First-principles data

1. Ti5VCrSb [Pmm2]: DFT (r2SCAN) net magnetic moment 0.00 μB per atom
2. Ca3AuZn2 [P4/mmm]: DFT (r2SCAN) volume 24.0 Å³ per atom
3. LaPtCuGe2 [P4/nmm]: DFT (r2SCAN) (remark: metallic, and in good metals electrons carry most of the heat) bulk over shear modulus 2.33, longitudinal sound speed 4.40 km/s, transverse sound speed 2.30 km/s, mean sound speed 2.57 km/s, Debye temperature 287 K, minimum lattice thermal conductivity 0.70 W/(m K)
4. Nb3CN4(120) surface [P4_2/n]: DFT (r2SCAN) (remark: perhaps lowered by a distortion) surface energy 0.02 J/m²
5. SnSc6Te10 [R-3m], +3% biaxial strain in the (0001) plane: M08-HX calculated smallest direct gap 3.579 eV
6. C7H8Cu2N16 [P-1]: r2SCAN+rVV10 energy above hull 419 meV/atom, cohesive energy 4.51 eV/atom, density 2.05 g/cm³
7. CsRbCdPb [P2_1/m]: hybrid DFT (HSE06) calculated band gap 0.54 eV
8. Hf4ZrIn [C2/m]: DFT (r2SCAN) states at the Fermi level 1.03 per eV per atom
9. Li2Ba2UN4 [C2/m]: DFT (r2SCAN) distance to the next valence band 0.33 eV
10. LiHg3 [P6_3/mmc]: DFT (r2SCAN) (remark: metallic, and in good metals electrons carry most of the heat) bulk over shear modulus 4.30, longitudinal sound speed 1.86 km/s, transverse sound speed 0.79 km/s, mean sound speed 0.89 km/s, Debye temperature 95 K, minimum lattice thermal conductivity 0.25 W/(m K)
11. anatase titanium dioxide, uniaxial strain ∥ [100]: +1.5%: PBEsol+U volume 11.7 Å³ per atom [measured: unstrained TiO2 (I41/amd): volume 11.36 Å³/atom (diffraction)]
12. Tl2PO3 [Pbca]: DFT (r2SCAN) calculated least direct gap with spin-orbit coupling 2.93 eV
13. BaRhAl4 [Pmma]: DFT (r2SCAN) plasma frequency 3.43 eV, rms Fermi velocity 5.54 ×10⁵ m/s, resistivity times mean free path 24.4 ×10⁻¹⁶ Ω m², lowest plasma frequency 2.93 eV, highest plasma frequency 4.05 eV, resistivity times mean free path along best axis 18.8 ×10⁻¹⁶ Ω m²
14. C16H16CdN6O8 [P-1]: r2SCAN+rVV10 shear modulus 10.4 GPa, Young's modulus 27.7 GPa, Poisson ratio 0.33, density 2.07 g/cm³, hydrostatic bulk modulus 20.6 GPa, universal anisotropy index 5.9
15. Bi2CrO6 [Aea2]: DFT (r2SCAN) electron mass (along c) 1.0 m_e, electron mass (along b) 1.2 m_e, electron mass (along a) 1.7 m_e
16. La3Y2Rh2 [C2/m]: DFT (r2SCAN) width of hyperbolic range 0.00 eV, mean interband ε2 from 800 to 2500 nm 41
17. ordered Ti2MnRh2AuAl1.5Ga0.5 [Fmm2]: DFT (r2SCAN) density of states within about 0.4 eV of the Fermi level 0.372 states/eV per atom
18. YCu4Ga8 [I4/mmm]: DFT (r2SCAN) electrons per atom (filled shells, Y 4d) 2.4, band centre from the Fermi level (filled shells, Y 4d) -2.99 eV, electrons per atom (filled shells, Cu 3d) 9.7, band centre from the Fermi level (filled shells, Cu 3d) -4.00 eV, electrons per atom (filled shells, Ga 4s) 1.1, band centre from the Fermi level (filled shells, Ga 4s) -6.87 eV
19. ScCuGe [P-62m]: DFT (r2SCAN) mean Bader basin volume (Sc) 11.2 Å³, mean Bader basin volume (Cu) 15.0 Å³, mean Bader basin volume (Ge) 22.1 Å³
20. BiNiTeO6 [P-31c]: r2SCAN+U plasma frequency 1.02 eV, rms Fermi velocity 1.51 ×10⁵ m/s, resistivity times mean free path 79.9 ×10⁻¹⁶ Ω m², lowest plasma frequency 0.92 eV, highest plasma frequency 1.19 eV, resistivity times mean free path along best axis 57.1 ×10⁻¹⁶ Ω m²
21. NbMnB2 [Pnma]: DFT (r2SCAN) quadrupole coupling size (Mn) 21.8 MHz, highest NQR line (Mn) 5.90 MHz
22. 1T-ZrS2 [P-3m1], (0001) surface, ending in S over Zr: r2SCAN+rVV10 surface energy 0.15 J/m²
23. MgCdZnS3 [P63mc]: DFT (PBEsol) hole mass (harmonic mean over directions) 0.608 m_e, shear modulus (Hill average) 20.84 GPa, Young's modulus (Hill average) 56.43 GPa, elastic constant C11 92.61 GPa, elastic constant C12 51.83 GPa
24. Cu10Fe2Sb4S13 [I-42m]: DFT (r2SCAN) electron density of states mass 5.2 m_e, effective density of conduction states at 300 K 3e+20 per cm³, distance to the next conduction band of its spin 0.00 eV, hole mass 2.2 m_e, hole density of states mass 3.0 m_e, effective density of valence states at 300 K 1.3e+20 per cm³
25. Ag7Nb(SO4)6 [R-3]: hybrid DFT (HSE06) calculated band gap 3.05 eV
26. Mn24Al5 [I-43m]: DFT (r2SCAN) bulk modulus 74 GPa
27. Sc3Ni2IrSn3 [P-62m]: DFT (r2SCAN) shear modulus 51.6 GPa, Young's modulus 136 GPa, Poisson ratio 0.31, density 8.10 g/cm³, hydrostatic bulk modulus 117 GPa, universal anisotropy index 1.6
28. SrNi2Ge [P63/mmc]: DFT (r2SCAN) calculated band gap 0.00 eV
29. HoPd2Ge [Pnma]: DFT (r2SCAN) permittivity at 633 nm (ε1) 3.6, permittivity at 633 nm (ε2) 24
30. half-Heusler ScPtBi, at 600 kelvin: DFT (r2SCAN) cubic forces at classical thermal displacements percent of harmonic 24, four phonon percent of heat carrying phonons scattering 15, tunnelling percent of conductivity 1
31. CaNiTa2N4 [Cmcm]: DFT (r2SCAN) plasma frequency 1.52 eV, rms Fermi velocity 1.97 ×10⁵ m/s, resistivity times mean free path 48.0 ×10⁻¹⁶ Ω m², lowest plasma frequency 0.99 eV, highest plasma frequency 1.79 eV, resistivity times mean free path along best axis 33.1 ×10⁻¹⁶ Ω m²
32. Sr2ZnBiSb [Cmc2_1]: r2SCAN + SOC valence spin splitting 89 meV, valence spin splitting coefficient α 1.5 eV Å, conduction spin splitting 14 meV, conduction spin splitting coefficient α 0.73 eV Å